{"formula": "K3BiTe3", "sg": "P213", "xc": "r2SCAN+rVV10", "heat capacity at constant volume (50 K) [J/(mol K)]": 103.6, "heat capacity at constant volume (100 K) [J/(mol K)]": 149.8, "heat capacity at constant volume (200 K) [J/(mol K)]": 167.3, "heat capacity at constant volume (298 K) [J/(mol K)]": 171.5, "heat capacity at constant volume (600 K) [J/(mol K)]": 173.6, "heat capacity at constant volume (1000 K) [J/(mol K)]": 174.3}
{"formula": "Cu2NiSn", "sg": "P4/mmm", "xc": "PBEsol+DMFT", "Sommerfeld constant [mJ/(mol K²)]": 4.488}
{"formula": "Ca3Au2Sb", "sg": "P-3m1", "xc": "r2SCAN", "E_hull [meV/atom]": 57, "atomisation energy per atom [eV/atom]": 3.55, "DOS at EF [per eV per atom]": 0.26, "γ_band [mJ/(mol K²)]": 3.72, "crystallographic density Dx [g/cm³]": 6.87, "ΔHf (incl. SOC) [eV/atom]": -0.934}
{"formula": "Zr5C4N", "sg": "R-3m", "xc": "r2SCAN, harmonic, at constant volume", "harmonic heat capacity CV at 298 K (r2SCAN) [J/(mol K)]": 189}
{"formula": "Na2HgO2", "sg": "I4/mmm", "xc": "r2SCAN", "phonon entropy at 50 K [J/(mol K)]": 16.5, "phonon entropy at 100 K [J/(mol K)]": 47.0, "phonon entropy at 200 K [J/(mol K)]": 102.0, "phonon entropy at 298 K [J/(mol K)]": 142.5, "phonon entropy at 600 K [J/(mol K)]": 223.0, "phonon entropy at 1000 K [J/(mol K)]": 285.0}
{"formula": "delafossite CuScO2", "sg": "R-3m", "xc": "r2SCAN, quasi-harmonic to first order, at constant pressure, with the electrons' part, if any", "heat capacity at constant pressure at room temperature (r2SCAN) [J/(mol K)]": 78.8}
{"formula": "Ti6O", "sg": "P-31m", "case": "under biaxial strain of +1% in the (11-20) plane", "xc": "PBEsol+DMFT", "Sommerfeld constant [mJ/(mol K²)]": 14.581}
{"formula": "Ta2PdTe6", "sg": "C2/m", "xc": "r2SCAN+rVV10", "atomisation energy per atom [eV/atom]": 4.41, "DOS at EF [per eV per atom]": 0.27, "γ_band [mJ/(mol K²)]": 5.76, "crystallographic density Dx [g/cm³]": 8.27, "ΔHf (incl. SOC) [eV/atom]": -0.383}
{"formula": "Cu2CdGeTeSe3", "sg": "Cm", "xc": "r2SCAN+rVV10", "heat capacity at constant volume (50 K) [J/(mol K)]": 78.4, "heat capacity at constant volume (100 K) [J/(mol K)]": 141.6, "heat capacity at constant volume (200 K) [J/(mol K)]": 180.8, "heat capacity at constant volume (298 K) [J/(mol K)]": 190.4, "heat capacity at constant volume (600 K) [J/(mol K)]": 197.6, "heat capacity at constant volume (1000 K) [J/(mol K)]": 198.4}
{"formula": "CaMgNiGe2", "sg": "I-4m2", "xc": "r2SCAN", "E_hull [meV/atom]": 92, "atomisation energy per atom [eV/atom]": 3.69, "DOS at EF [per eV per atom]": 0.38, "γ_band [mJ/(mol K²)]": 4.45, "crystallographic density Dx [g/cm³]": 4.82}
{"formula": "gahnite (ZnAl2O4)", "experiment": "standard entropy = 87 J/(mol K) (cubic, 298 K)", "xc": "r2SCAN", "phonon entropy at 50 K [J/(mol K)]": 2.1, "phonon entropy at 100 K [J/(mol K)]": 13.3, "phonon entropy at 200 K [J/(mol K)]": 50.4, "phonon entropy at 298 K [J/(mol K)]": 90.3, "phonon entropy at 600 K [J/(mol K)]": 188.3, "phonon entropy at 1000 K [J/(mol K)]": 271.6}
{"formula": "CsCl-type CoSi", "sg": "Pm-3m", "case": "+0.5% uniaxial strain along [001]", "experiment": "CoSi (P213): Sommerfeld coefficient = 1 mJ/(mol K²) (at a low temperature, from the heat capacity, on a single crystal)", "xc": "PBEsol+DMFT", "Sommerfeld constant [mJ/(mol K²)]": 6.604}
{"formula": "V3Mo", "sg": "P4/mmm", "xc": "PBEsol+DMFT", "Sommerfeld constant [mJ/(mol K²)]": 18.020}
{"formula": "BaCuSO", "sg": "Pmmm", "case": "+1.5% uniaxial deformation along [001]", "xc": "PBEsol+DMFT", "Sommerfeld constant [mJ/(mol K²)]": 4.632}
{"formula": "Ru2Al", "sg": "Cmcm", "xc": "r2SCAN", "E_hull [meV/atom]": 83, "atomisation energy per atom [eV/atom]": 5.79, "DOS at EF [per eV per atom]": 0.73, "γ_band [mJ/(mol K²)]": 5.13, "crystallographic density Dx [g/cm³]": 9.47}
{"formula": "TiNi2", "sg": "Fd-3m", "case": "-0.8% uniaxial strain along [001]", "xc": "PBEsol+DMFT", "Sommerfeld constant [mJ/(mol K²)]": 11.130}
{"formula": "Ca2Pd4AgSn3", "sg": "P-4m2", "xc": "r2SCAN", "E_hull [meV/atom]": 49, "atomisation energy per atom [eV/atom]": 3.95, "DOS at EF [per eV per atom]": 0.45, "γ_band [mJ/(mol K²)]": 10.5, "crystallographic density Dx [g/cm³]": 7.41, "ΔHf (incl. SOC) [eV/atom]": -0.621}
{"formula": "Ti4IrPd3", "sg": "P4/mmm", "xc": "r2SCAN", "E_hull [meV/atom]": 30, "atomisation energy per atom [eV/atom]": 5.42, "DOS at EF [per eV per atom]": 0.79, "γ_band [mJ/(mol K²)]": 14.96, "crystallographic density Dx [g/cm³]": 9.51, "ΔHf (incl. SOC) [eV/atom]": -0.646}
{"formula": "Zn-alloyed CuAl (Zn site fraction 5/10 on the Al sublattice)", "xc": "r2SCAN", "(V_compound − V_elements)/V_elements [%]": 1.29, "ΔHf [eV/atom]": -0.1720, "signed distance to the convex hull of competing phases (negative if stable) [eV/atom]": 0.0179}
{"formula": "Mg(BF4)2", "sg": "C2/m", "xc": "a learned potential, harmonic, on a structure that the potential relaxed and DFT didn't", "upper-to-lower edge frequency ratio of the lowest phonon band gap (machine-learning potential, 1 if no gap)": 1.57, "ZPE (MLIP) [meV/atom]": 86.3, "vibrational entropy at 298 K from a machine-learning potential [J/(mol K)]": 220}
{"formula": "Co3NiSe4S4", "sg": "C2/m", "xc": "PBEsol+DMFT", "Sommerfeld constant [mJ/(mol K²)]": 18.28}
{"formula": "NbSnS3Se", "sg": "Pm", "xc": "PBEsol+DMFT", "Sommerfeld constant [mJ/(mol K²)]": 8.964}
{"formula": "YSn3S6", "sg": "P21/m", "xc": "r2SCAN", "E_hull [meV/atom]": 90, "atomisation energy per atom [eV/atom]": 4.04, "DOS at EF [per eV per atom]": 0.28, "γ_band [mJ/(mol K²)]": 6.7, "crystallographic density Dx [g/cm³]": 4.35, "ΔHf (incl. SOC) [eV/atom]": -0.875}
{"formula": "Al2GeTe", "sg": "I-42d", "xc": "first-order quasi-harmonic phonons in HSE06 (with r2SCAN's k-mesh correction)", "B_Reuss at room temperature from HSE06 [GPa]": 53.9, "HSE06 mean CLTE, 300 K to 1000 K [ppm/K]": 6.6, "HSE06 direction-averaged linear CTE at room temperature [ppm/K]": 5.9, "HSE06-calculated mean Grüneisen constant at room temperature": 0.69, "constant-pressure heat capacity Cp at room temperature (HSE06) [J/(mol K)]": 90.8, "thermal pressure coefficient γV at room temperature calculated with HSE06 [MPa/K]": 0.97}
{"formula": "AgNiGaF6", "sg": "P-31c", "xc": "r2SCAN+U", "phonon entropy at 50 K [J/(mol K)]": 27.0, "phonon entropy at 100 K [J/(mol K)]": 73.8, "phonon entropy at 200 K [J/(mol K)]": 162.9, "phonon entropy at 298 K [J/(mol K)]": 233.1, "phonon entropy at 600 K [J/(mol K)]": 376.2, "phonon entropy at 1000 K [J/(mol K)]": 487.8}
{"formula": "AlSnS2", "sg": "I4/mcm", "xc": "r2SCAN", "E_hull [meV/atom]": 122, "atomisation energy per atom [eV/atom]": 3.98, "DOS at EF [per eV per atom]": 0.28, "γ_band [mJ/(mol K²)]": 2.64, "crystallographic density Dx [g/cm³]": 3.65, "ΔHf (incl. SOC) [eV/atom]": -0.792}
{"formula": "Mg2MnTe3", "sg": "Cc", "xc": "r2SCAN+rVV10", "phonon entropy at 50 K [J/(mol K)]": 43.8, "phonon entropy at 100 K [J/(mol K)]": 99.0, "phonon entropy at 200 K [J/(mol K)]": 181.2, "phonon entropy at 298 K [J/(mol K)]": 236.4, "phonon entropy at 600 K [J/(mol K)]": 337.8, "phonon entropy at 1000 K [J/(mol K)]": 413.4}
{"formula": "non-crystalline SiN0.695 (mass density 2.867 g cm⁻³)", "xc": "r2SCAN+rVV10", "remark": "a learned potential made the glass", "phonon contribution to the entropy at room temperature [k_B per atom]": 1.56, "vibrational zero-point energy [meV/atom]": 94.2}
{"formula": "Ti2Ge", "sg": "Pnma", "xc": "r2SCAN", "E_hull [meV/atom]": 37, "atomisation energy per atom [eV/atom]": 5.05, "DOS at EF [per eV per atom]": 0.49, "γ_band [mJ/(mol K²)]": 3.45, "crystallographic density Dx [g/cm³]": 5.66}
{"formula": "Pd", "sg": "R-3m", "experiment": "Pd (Fm-3m): linear thermal expansion coefficient = 11.7 10⁻⁶/K (cold worked), heat capacity = 25.9 J/(mol K) (273 to 373 K, 99.5% purity), standard entropy = 37.6 J/(mol K) (298.15 K, evaluated compilation); Pd (fcc, Fm-3m): Grüneisen parameter = 2.23 (298 K, from expansion, compressibility and heat capacity)", "xc": "PET-OMAD-S (machine-learned potential)", "lowest zone-centre optic mode frequency (negative when imaginary) [cm^-1]": 63.68, "coefficient of linear expansion at room temperature averaged over the three principal axes [ppm/K]": 11.25, "Grüneisen parameter at room temperature": 2.446, "Cp (300 K) [J/(mol K)]": 24.47, "entropy at 298.15 K [J/(mol K)]": 36.09}
{"formula": "Ba2CoSi2O7", "sg": "C2/c", "xc": "r2SCAN+U", "heat capacity at constant volume (50 K) [J/(mol K)]": 49, "heat capacity at constant volume (100 K) [J/(mol K)]": 107, "heat capacity at constant volume (200 K) [J/(mol K)]": 175, "heat capacity at constant volume (298 K) [J/(mol K)]": 216, "heat capacity at constant volume (600 K) [J/(mol K)]": 269, "heat capacity at constant volume (1000 K) [J/(mol K)]": 287}
{"formula": "BaSrNiSbO6", "sg": "F-43m", "case": "(001) in-plane biaxial strain of +2%, no out-of-plane cell relaxation", "xc": "PBEsol+DMFT", "Sommerfeld constant [mJ/(mol K²)]": 12.50}